DFT results

Experimentally, undoped BaSnO3 (Pm-3m) has a band gap of 3.15 eV (powder, diffuse reflectance). At the LDA level, the Ru_Sn defect in cubic barium stannate in Pm-3m, cubic (1 in 8) (remark: doubtful) shows a calculated widest gap near the Fermi level of 0.829 eV. At the HSE06 level, a neutral Te-on-S antisite in Cd2STe in I-42d (40-atom cell) shows a calculated widest gap near the Fermi level of 1.601 eV and a calculated gap between filled and empty levels of 1.601 eV. According to WC, a neutral Li vacancy in tavorite LiFeSO4F in P-1 (32-atom cell) has a calculated widest gap near the Fermi level of 1.570 eV and a calculated gap between filled and empty levels of 0.000 eV. At the LC-ωPBE level, HfY2O5 in C2/c, monoclinic shows a calculated widest gap near the Fermi level of 11.65 eV and a calculated gap between filled and empty levels of 11.65 eV. According to PBEsol, Ga4In2P3As3 in P-4m2, tetragonal has a calculated widest gap near the Fermi level of 0.563 eV and a calculated gap between filled and empty levels of 0.563 eV. At the M06-2X level, the Cd_Zn defect (site 1 of 2) in Zn2MgTe3 in P2_1, monoclinic (1 in 8) shows a calculated widest gap near the Fermi level of 4.895 eV and a calculated gap between filled and empty levels of 4.895 eV. According to HSE06, the neutral Ge_S defect (5-fold site) in Ge6S3SeTe2 in P1, triclinic (24-atom cell) has a calculated widest gap near the Fermi level of 0.211 eV and a calculated gap between filled and empty levels of 0.000 eV. At the HSE06 level, TlHgCsCl6 in P312, trigonal shows a calculated widest gap near the Fermi level of 3.348 eV and a calculated gap between filled and empty levels of 3.348 eV. At the r2SCAN level, a neutral Ge-on-Zn antisite (4-fold site) in Zn4SnGeO8 in C2/m (28-atom cell) shows a calculated widest gap near the Fermi level of 0.395 eV and a calculated gap between filled and empty levels of 0.136 eV. According to DD-RSH-CAM, the neutral Ga_Sc defect (site 1 of 2) in GaIn3Sc2N6 in P3m1, trigonal (36-atom cell) has a calculated widest gap near the Fermi level of 2.257 eV and a calculated gap between filled and empty levels of 2.257 eV. Measurements on Zn3CdO4 (alloy, P63mc) find a band gap of 2.46 eV (film, near-band-edge luminescence). At the HSE06 level, the Ga_Zn defect (site 2 of 3) in Zn3CdO4 in Pm, monoclinic (1 in 12) shows a calculated widest gap near the Fermi level of 1.692 eV and a calculated gap between filled and empty levels of 0.000 eV. According to HSE06, the Zn_In defect (site 2 of 3) in Ga4In3ScN8 in Pm, monoclinic (1 in 6) has a calculated widest gap near the Fermi level of 1.680 eV and a calculated gap between filled and empty levels of 0.000 eV. At the evGW0@PBEsol level, the As_Bi defect in BiInK2Br6 in R3, rhombohedral (1 in 4) shows a calculated widest gap near the Fermi level of 2.635 eV and a calculated gap between filled and empty levels of 2.635 eV. Experiment gives undoped AlH3 (R-3c) an optical gap of 3.72 eV (powder, UV-vis diffuse reflectance absorption edge). At the HSE06 level, the Zn_Al defect (site 1 of 2) in aluminum hydride in Cmcm, orthorhombic (1 in 18) shows a calculated widest gap near the Fermi level of 2.911 eV, a calculated gap between filled and empty levels of 0.569 eV, a net spin moment of the cell of 1 μB and a largest spin moment on one atom of 0.126 μB. At the HSE06 level, the Bi_Cd defect in CdBeGe2As4 in I-4, tetragonal (1 in 5) (remark: doubtful) shows a calculated widest gap near the Fermi level of 0.336 eV. Experiment gives Ta2O5 (phase not stated) a band gap of 3.85 eV (crystalline). At the DD-r²SCANH level, tantalum pentoxide in Pmmn, orthorhombic shows a calculated widest gap near the Fermi level of 4.546 eV and a calculated gap between filled and empty levels of 4.546 eV. According to HSE06, the Bi_Pb defect (next to 4 S and 2 Se) in SnPb3S2Se2 in P-1, triclinic (1 in 12) has a calculated widest gap near the Fermi level of 0.355 eV and a calculated gap between filled and empty levels of 0.000 eV. In the lab, Cu3PSe4 (Pmn21) shows a band gap of 1.35 eV (optical band gap). According to LDA, Cu3PSe4 in Pmn21 (remark: doubtful) has a calculated widest gap near the Fermi level of 0.338 eV. At the PBE0 level, SnGe4O9 in C2, monoclinic shows a calculated widest gap near the Fermi level of 5.361 eV and a calculated gap between filled and empty levels of 5.361 eV. At the HSE06 level, a neutral Ga-on-Al antisite in InGa3Al2P6 in C222 (24-atom cell) shows a calculated widest gap near the Fermi level of 2.290 eV and a calculated gap between filled and empty levels of 2.290 eV. At the HSE06 level, the neutral V_Te defect in ZnCd2S2Te in Cm, monoclinic (36-atom cell) shows a calculated widest gap near the Fermi level of 1.890 eV and a calculated gap between filled and empty levels of 1.890 eV. At the HSE06 level, the P_S defect (5-fold site) in CuYSrS3 in Cmcm, orthorhombic (1 in 18) shows a calculated widest gap near the Fermi level of 1.916 eV and a calculated gap between filled and empty levels of 0.000 eV. At the r²SCAN-L level, VBa2N3 in Cmcm, orthorhombic shows a calculated widest gap near the Fermi level of 0.985 eV and a calculated gap between filled and empty levels of 0.985 eV. At the MN15 level, Al4InPAs4 in Imm2, orthorhombic shows a calculated widest gap near the Fermi level of 3.319 eV and a calculated gap between filled and empty levels of 3.319 eV. According to HSE06+D3(BJ), the neutral V_Se defect (site 4 of 4) in PtHf3Se8 in P-3m1, trigonal (36-atom cell) has a calculated widest gap near the Fermi level of 0.358 eV and a calculated gap between filled and empty levels of 0.000 eV. According to HSE12s, a 2D sheet of Bi2Sb2S3Se3 has a calculated widest gap near the Fermi level of 1.542 eV and a calculated gap between filled and empty levels of 1.542 eV. At the LAK level, the S_O defect (next to 1 Lu and 2 Ta) in lutetium tantalate in C2/m, monoclinic (1 in 24) shows a calculated widest gap near the Fermi level of 3.714 eV and a calculated gap between filled and empty levels of 3.714 eV. At the HSE06 level, a sheet of Pd3V2S8 shows a calculated widest gap near the Fermi level of 2.766 eV and a calculated gap between filled and empty levels of 2.766 eV. According to M06-2X, the neutral Te_i defect in Cd5MgS4Te2 in Cm, monoclinic (36-atom cell) has a calculated widest gap near the Fermi level of 3.961 eV and a calculated gap between filled and empty levels of 3.961 eV. According to DD-RSH-CAM, a neutral Pt-on-S antisite (site 2 of 6) in Sn3PtS6Se2 in P3m1 (36-atom cell) has a calculated widest gap near the Fermi level of 1.586 eV and a calculated gap between filled and empty levels of 1.586 eV. According to HSE06, the neutral H_i defect in MoW3S3Te5 in P1, triclinic (24-atom cell) has a calculated widest gap near the Fermi level of 0.470 eV and a calculated gap between filled and empty levels of 0.000 eV. According to r2SCAN, the Sn_As defect (site 2 of 2) in Be2Si2PAs3 in C2, monoclinic (1 in 24) has a calculated widest gap near the Fermi level of 0.864 eV and a calculated gap between filled and empty levels of 0.000 eV.